Measurements on La2Cu2O5 (Pbam) find a volume of 12.52 Å³/atom (296 K, diffraction). With r2SCAN, we obtain for La2Cu2O5 [C2/m] an average volume per atom of 14 A^3/atom. With r2SCAN, we obtain for CaZn2H3O3F3 [Cm] an average volume per atom of 11 A^3/atom. With r2SCAN, we obtain for ordered Cd0.5Zn0.5Te [Pmm2] (biaxially strained by +1% in the (001) plane) an average volume per atom of 32 A^3/atom. Calculations on SrMnZnP [P4/nmm] with HISS (remark: doubtful) yield an average volume per atom of 24 A^3/atom.